DFT results

With r2SCAN+U+rVV10, we obtain for AgCu₂PdCl₈ in P2/m a V/N of 23 A^3/atom.
With r2SCAN+rVV10, we obtain for Pr₂InTe in Cmcm a V/N of 32 A^3/atom.
With DFT-PBEsol, we obtain for Cd2Hg2ZnSe3S2 in Cm a V/N of 26 A^3/atom.
Calculations on LiSc2O3 in Cmmm with DFT (r2SCAN) yield a V/N of 10 A^3/atom.
Calculations on Tm4Zn5Ge6 in Cmc21 with DFT (r2SCAN) yield a V/N of 19 A^3/atom. As measured, Tm4Zn5Ge6 (Cmc21) has a volume of 19.42 Å³/atom (diffraction).
With r2SCAN+rVV10, we obtain for Cs₂IBr₈ in P1̄ a V/N of 38 A^3/atom.
With BEEF-vdW, we obtain for ZrTaCrC in P6̄m2 a V/N of 15 A^3/atom.
Calculations on Co3(BO3)2 in Pnnm with r2SCAN+U yield a V/N of 10 A^3/atom. Experimentally, it has a volume of 9.49 Å³/atom (diffraction).